First-principles data

r2SCAN gives Ca2MgAg4Zn3 (P-4m2) a volume of 20.8 Å³ per atom. r2SCAN predicts that Hf3Pd2Pb3 (P-62m) has a volume of 21.2 Å³ per atom. r2SCAN+rVV10 gives FrNaIn2Bi2 (P-3m1) a volume of 36.3 Å³ per atom. r2SCAN+rVV10 gives chromium(VI) fluoride (R-3) (P = 4 GPa) (remark: doubtful) a volume of 10.5 Å³ per atom. rev-vdW-DF2 predicts that Ac2Ga2Te (R-3m) has a volume of 30.5 Å³ per atom. r2SCAN+rVV10 gives Ba2SnGeN (P21/m) a volume of 28.8 Å³ per atom. r2SCAN predicts that Sc4Ti2Sn3C3 (C2/c) has a volume of 16.9 Å³ per atom. r2SCAN gives Mg8RuSn2 (Immm) a volume of 21.2 Å³ per atom. r2SCAN+rVV10 predicts that thallium indium telluride (R3m) has a volume of 37.1 Å³ per atom. Measurements on TlInTe2 (I4/mcm) find a volume of 32.38 Å³/atom (diffraction). r2SCAN+rVV10 gives KGeAsTe3 (P2_1/m) a volume of 32.1 Å³ per atom. r2SCAN predicts that Ba4PdZn3 (Pmm2) has a volume of 34.6 Å³ per atom. PBEsol gives CuAl (Pm-3m) ((001) biaxial strain, ε = +1.6%) a volume of 12.9 Å³ per atom. Experiment gives unstrained CuAl (C2/m) a volume of 14.03 Å³/atom (diffraction). SevenNet-l3i5 (machine-learned potential) gives ZrSeS (P-4m2) a volume of 25.4 Å³ per atom. r2SCAN predicts that CsNaBa2Hg2Te2Se2F2 (C2/m) has a volume of 31.2 Å³ per atom. r2SCAN gives Mn3Co3Ge2As (P-62m) a volume of 12.9 Å³ per atom. r2SCAN gives fcc thulium a volume of 30.1 Å³ per atom. As measured, Tm (P63/mmc) has a volume of 30.10 Å³/atom (diffraction). PBEsol gives ytterbium oxysulfide (P-3m1) a volume of 15.0 Å³ per atom. MACE-MPA-0 (machine-learned potential) gives Pd3PtSn4 (Pm) a volume of 20.0 Å³ per atom. PET-OMAD-S (machine-learned potential) predicts that NbNi3 (Pm-3n) has a volume of 12.2 Å³ per atom. Experimentally, NbNi3 (Pmmn) has a volume of 12.44 Å³/atom (diffraction). PBEsol gives Pb4TiRuO8 (Cmmm) a volume of 13.8 Å³ per atom. r2SCAN gives Ba2IrPtO6 (Fm-3m) (remark: not the ground state; doubtful) a volume of 13.6 Å³ per atom. r2SCAN predicts that Sc2MoO5 (P4/m) has a volume of 11.4 Å³ per atom. vdW-DF-cx gives Ba2BiTaO6 (R-3) (P = 6 GPa) a volume of 15.0 Å³ per atom. r2SCAN gives TaAgZn2 (P4mm) a volume of 15.6 Å³ per atom. r2SCAN+rVV10 predicts that C13H15CuN3O5 (Pc) has a volume of 9.4 Å³ per atom. r2SCAN gives Na2MgHgF6 (R3) (R3 order with 100% unlike pairs) a volume of 13.2 Å³ per atom. r2SCAN+rVV10 predicts that Tl2PtBr4Cl2 (C2/m) has a volume of 28.0 Å³ per atom. HSE06 predicts that SrMg2Sn2 (I4/mmm) (-1.2% strain applied along the [110] axis) has a volume of 28.1 Å³ per atom. r2SCAN predicts that Cu2IBr (C2/m) has a volume of 28.7 Å³ per atom. r2SCAN predicts that MgSiB (R3m) has a volume of 14.0 Å³ per atom. LDA predicts that BaSrZnGe (R3m) has a volume of 32.1 Å³ per atom. r2SCAN+rVV10 predicts that MgCd4Te5 (I-4) has a volume of 34.3 Å³ per atom.